{"compound": "hexagonal Cu₃Sn", "space_group": "P6₃/mmc, no. 194", "method": "DFT-r2SCAN", "average atomic volume at room temperature [A^3/atom]": 14.30, "mass density at room temperature [g/cm^3]": 8.98, "bulk modulus without zero-point or thermal effects [GPa]": 122, "0 K bulk modulus [GPa]": 119, "300 K bulk modulus [GPa]": 112, "heat capacity Cp at room temperature [J/(mol K)]": 100.8, "measured": "Cu3Sn (Cmcm): volume 14.28 Å³/atom (293 K, diffraction); Cu3Sn (Pmmn): bulk modulus 113.8 GPa (ultrasonic pulse-echo); Cu3Sn (orthorhombic Cu3Ti type, Pmmn): density 8.9 g/cm³; Cu3Sn (phase not stated): heat capacity 101 J/(mol K) (298 K)"}
{"compound": "MgS2O7", "space_group": "P-1", "method": "DFT-r2SCAN", "average atomic volume at room temperature [A^3/atom]": 13.71, "mass density at room temperature [g/cm^3]": 2.43, "bulk modulus without zero-point or thermal effects [GPa]": 35, "heat capacity Cp at room temperature [J/(mol K)]": 157, "heat capacity per unit mass at room temperature [J/(g K)]": 0.781}
{"compound": "orthorhombic gadolinium scandium oxide (GdScO3)", "space_group": "Pnma, no. 62", "method": "DFT-r2SCAN", "average atomic volume at room temperature [A^3/atom]": 12.64, "mass density at room temperature [g/cm^3]": 6.57, "bulk modulus without zero-point or thermal effects [GPa]": 176, "0 K bulk modulus [GPa]": 172, "300 K bulk modulus [GPa]": 169, "heat capacity Cp at room temperature [J/(mol K)]": 101.0, "measured": "volume 12.47 Å³/atom (diffraction), density 6.638 g/cm³ (perovskite, from unit-cell volume)"}
{"compound": "cubic Sc₄Ir₇Si₆", "space_group": "Im3̄m, no. 229", "method": "DFT-r2SCAN", "average atomic volume at room temperature [A^3/atom]": 15.32, "mass density at room temperature [g/cm^3]": 10.80, "bulk modulus without zero-point or thermal effects [GPa]": 203, "0 K bulk modulus [GPa]": 200, "300 K bulk modulus [GPa]": 196, "heat capacity Cp at room temperature [J/(mol K)]": 391}
{"compound": "tetragonal Ta₃B₂", "space_group": "P4/mbm, no. 127", "method": "DFT-r2SCAN", "average atomic volume at room temperature [A^3/atom]": 12.65, "mass density at room temperature [g/cm^3]": 14.82, "bulk modulus without zero-point or thermal effects [GPa]": 272, "0 K bulk modulus [GPa]": 268, "300 K bulk modulus [GPa]": 266, "heat capacity Cp at room temperature [J/(mol K)]": 102.0, "measured": "density 14.923 g/cm³ (X-ray density)"}
{"compound": "orthorhombic LaMg₂Pd", "space_group": "Cmcm, no. 63", "method": "DFT-r2SCAN", "average atomic volume at room temperature [A^3/atom]": 24.13, "mass density at room temperature [g/cm^3]": 5.06, "bulk modulus without zero-point or thermal effects [GPa]": 56, "0 K bulk modulus [GPa]": 55, "300 K bulk modulus [GPa]": 53, "heat capacity Cp at room temperature [J/(mol K)]": 98.4}
{"compound": "CrWO4", "space_group": "Cmmm", "method": "r2SCAN+U", "average atomic volume at room temperature [A^3/atom]": 10.77, "mass density at room temperature [g/cm^3]": 7.71, "bulk modulus without zero-point or thermal effects [GPa]": 242, "0 K bulk modulus [GPa]": 236, "300 K bulk modulus [GPa]": 235, "heat capacity Cp at room temperature [J/(mol K)]": 108.6}
{"compound": "monoclinic GeTa₂O₆", "space_group": "Cc, no. 9", "method": "DFT-r2SCAN", "average atomic volume at room temperature [A^3/atom]": 12.73, "mass density at room temperature [g/cm^3]": 7.69, "bulk modulus without zero-point or thermal effects [GPa]": 122, "0 K bulk modulus [GPa]": 120, "300 K bulk modulus [GPa]": 120, "heat capacity Cp at room temperature [J/(mol K)]": 172.8}